## ZrAgNi<sub>4</sub> (F-43m)
DFT-r2SCAN results
lowest optical phonon at the zone centre (negative if imaginary): 140.4 cm⁻¹

## HfZr<sub>2</sub>TiO (P4/mmm)
DFT-r2SCAN results
reflectance (450 nm): 58 %
reflectance (550 nm): 60 %
reflectance (633 nm): 59 %
reflectance (650 nm): 59 %

## HoAsSe (Pnma), at 600 kelvin
DFT-r2SCAN results
remark: metallic, and in good metals electrons carry most of the heat; the lattice part leaves out scattering by electrons, so may be too high
lattice thermal conductivity (a): 1.3 W/(m K)
lattice thermal conductivity (b): 3.7 W/(m K)
lattice thermal conductivity (c): 3.2 W/(m K)

## Na<sub>3</sub>PmTb<sub>2</sub>Se<sub>6</sub> (C2/m)
r2SCAN+rVV10 results
electron effective mass: 0.49 m_e

## LiInSi<sub>2</sub>O<sub>6</sub> (C2/c)
DFT-r2SCAN results
formation energy: -2.66 eV/atom

## SrAg<sub>2</sub>Bi<sub>2</sub> (100) surface (P4/nmm), 7.1 Å thick layer
DFT-HSE06 results
work function: 4.21 eV

## Ba2Ag(BO3)2 (C2/m), at 300 K
DFT-r2SCAN results
median free path (heat carriers): 18 nm
median speed (heat carriers): 2.2 km/s
median lifetime (heat carriers): 7.7 ps

## Pa<sub>2</sub>BeB<sub>10</sub> (Pbam)
DFT-r2SCAN results
theoretical band gap: 0.00 eV

## BiInAl<sub>2</sub>S<sub>6</sub> (C2/c)
DFT-r2SCAN results
electron Frohlich coupling: 1.70
electron polaron binding: 57 meV
electron polaron mass: 1.1 m_e
hole Frohlich coupling: 2.06
hole polaron binding: 69 meV
hole polaron mass: 1.8 m_e

## La<sub>3</sub>Si<sub>3</sub>Cl<sub>2</sub> (C2/m)
r2SCAN+rVV10 results
shear modulus: 37.8 GPa
Young's modulus: 95.3 GPa
Poisson ratio: 0.26
density: 4.70 g/cm³
hydrostatic bulk modulus: 66.3 GPa
universal anisotropy index: 0.30

## MoFe<sub>2</sub>Ru<sub>3</sub> (R-3m)
DFT-r2SCAN results
bulk modulus: 242 GPa

## Ta<sub>2</sub>MoAl<sub>8</sub>Ni (P3m1)
PET-OMat-S (machine-learned potential) results
lowest optical phonon at the zone centre (negative if imaginary): 92.47 cm⁻¹

## BaPdNpTe<sub>3</sub> (P2<sub>1</sub>/m)
r2SCAN+rVV10 results
states at the Fermi level per eV per atom of its element (Ba 5d): 0.070
states at the Fermi level per eV per atom of its element (Pd 4d): 0.50
states at the Fermi level per eV per atom of its element (Np 6d): 0.094
states at the Fermi level per eV per atom of its element (Np 5f): 0.44
states at the Fermi level per eV per atom of its element (Te 5s): 0.005
states at the Fermi level per eV per atom of its element (Te 5p): 0.26

## TmAlGe (Cmcm)
DFT-r2SCAN results
resistivity times mean free path along worst axis: 28.8 ×10⁻¹⁶ Ω m²

## CsKNa<sub>2</sub>Li<sub>12</sub>Si<sub>4</sub>O<sub>16</sub> (I4/m), holes
HSE06 + spin-orbit coupling results
highest power factor over relaxation time (300 K): 7.5 ×10¹⁰ W/(m K² s)
highest power factor over relaxation time (600 K): 9.8 ×10¹⁰ W/(m K² s)
highest power factor over relaxation time (900 K): 10 ×10¹⁰ W/(m K² s)

## Ba<sub>2</sub>RhTeO<sub>6</sub> (R-3m), electrons
r2SCAN + spin-orbit coupling results
remark: The undoped crystal's own electrons and holes change the coefficient by 10 μV/K or more up to 10¹⁸ per cm³ at 600 K and up to 10¹⁹ at 900 K, and the second set's often at heavier doping and lower temperature too. Those values, of which some even have their sign reversed, hang on the gap, and on giving electrons and holes the same relaxation time. r2SCAN usually makes a gap too narrow. HSE06 gives these bands a gap of 1.47 eV
Seebeck coefficient at 600 K (doping 1e+18 per cm³): -716 μV/K
Seebeck coefficient at 600 K (doping 1e+19 per cm³): -542 μV/K
Seebeck coefficient at 600 K (doping 1e+20 per cm³): -344 μV/K
Seebeck coefficient at 600 K (doping 1e+21 per cm³): -148 μV/K

## PbBiSbO<sub>6</sub> (P-31c)
DFT-r2SCAN results
mean Bader charge (Pb): 2.16 e
mean Bader charge (Bi): 2.10 e
mean Bader charge (Sb): 3.03 e
mean Bader charge (O): -1.21 e

## Fe<sub>3</sub>Co<sub>3</sub>Si<sub>2</sub> (R3m)
DFT-r2SCAN results
magnetic moment: 1.38 μB/atom
experimental value: Fe1.5Co1.5Si (alloy, Fm-3m): saturation moment per atom = 1.405 μB (1.8 K, SQUID magnetometry)

## LiAlS<sub>3</sub>O<sub>6</sub>Cl<sub>4</sub> (Pnma)
r2SCAN+rVV10 results
bulk modulus: 13 GPa

## LaRh<sub>5</sub>SbP<sub>2</sub> (P4/mmm)
DFT-r2SCAN results
reflectance (450 nm): 48 %
reflectance (550 nm): 48 %
reflectance (633 nm): 49 %
reflectance (650 nm): 48 %

## YBiO<sub>4</sub> (I4<sub>1</sub>/a)
DFT-r2SCAN results
field gradient Vzz (Y): 0.44 ×10²¹ V/m²
field gradient's asymmetry (Y): 0.00
field gradient Vzz (Bi): 17.7 ×10²¹ V/m²
field gradient's asymmetry (Bi): 0.00
quadrupole coupling size (Bi): 181 MHz
highest NQR line (Bi): 30.1 MHz

## In(SeO3)(OH) (P-1)
DFT-r2SCAN results
vibrational free energy (50 K): 100 meV/atom
vibrational free energy (100 K): 98 meV/atom
vibrational free energy (200 K): 87 meV/atom
vibrational free energy (298 K): 70 meV/atom
vibrational free energy (600 K): -17 meV/atom
vibrational free energy (1000 K): -184 meV/atom

## HgAuBr<sub>4</sub> (C2/c)
r2SCAN+rVV10 results
hole mass (along b): 1.6 m_e
hole mass (along a): 1.9 m_e

## PdGeS<sub>3</sub> (C2/m), Cr replacing Pd (CrPd)
r2SCAN+rVV10 with HSE06 band edges results
remark: further charges may be stable
emission width at 300 K (electron capture at charge +1): 0.38 eV

## La<sub>5</sub>Pd<sub>2</sub>As (I4/mcm)
DFT-r2SCAN results
electrons per atom (filled shells, As 4s): 1.6
band centre from the Fermi level (filled shells, As 4s): -10.78 eV
electrons per atom (filled shells, As 4p): 3.8
band centre from the Fermi level (filled shells, As 4p): -2.87 eV

## CaMgSeS (Amm2)
DFT-r2SCAN results
lowest optical phonon at the zone centre (negative if imaginary): -112.2 cm⁻¹

## Na<sub>2</sub>CdS<sub>2</sub> (P3m1)
r2SCAN+rVV10 results
theoretical band gap: 1.47 eV

## Ti<sub>3</sub>Rh<sub>2</sub>Si<sub>3</sub> (Cmcm)
DFT-r2SCAN results
absorption of a small sphere in water (400 to 700 nm): 14 μm²/μm³
absorption of a small sphere in water (700 to 1350 nm): 4.6 μm²/μm³

## Sr<sub>3</sub>Te<sub>2</sub>Se (P-3m1), at 300 kelvin
r2SCAN+rVV10 results
lattice thermal conductivity (a): 6.3 W/(m K)
lattice thermal conductivity (b): 6.3 W/(m K)
lattice thermal conductivity (c): 7.2 W/(m K)

## AgScP<sub>2</sub>Se<sub>6</sub> (P-31c), I replacing Se (ISe)
r2SCAN+rVV10 with HSE06 band edges results
remark: further charges may be stable
transition level above valence band (+1/-1): 1.11 eV
transition level below conduction band (+1/-1): 1.27 eV

## Lu<sub>2</sub>MoO<sub>6</sub> (I4<sub>1</sub>/acd)
DFT-r2SCAN results
electrons per atom (filled shells, Lu 5d): 1.2
band centre from the valence band top (filled shells, Lu 5d): -2.87 eV
electrons per atom (filled shells, Lu 4f): 14
band centre from the valence band top (filled shells, Lu 4f): -1.87 eV
electrons per atom (filled shells, Mo 4d): 3.4
band centre from the valence band top (filled shells, Mo 4d): -5.12 eV

## ScNbNi<sub>2</sub>Sn<sub>2</sub> (R3m), holes
r2SCAN + spin-orbit coupling results
remark: The undoped crystal's own electrons and holes change the coefficient by 10 μV/K or more up to 10¹⁹ per cm³ at 600 K and up to 10²⁰ at 900 K, and the second set's often at heavier doping and lower temperature too. Those values, of which some even have their sign reversed, hang on the gap, and on giving electrons and holes the same relaxation time. HSE06 gives these bands a gap of 0.60 eV
Seebeck coefficient at 300 K (doping 1e+18 per cm³): 601 μV/K
Seebeck coefficient at 300 K (doping 1e+19 per cm³): 405 μV/K
Seebeck coefficient at 300 K (doping 1e+20 per cm³): 225 μV/K
Seebeck coefficient at 300 K (doping 1e+21 per cm³): 81 μV/K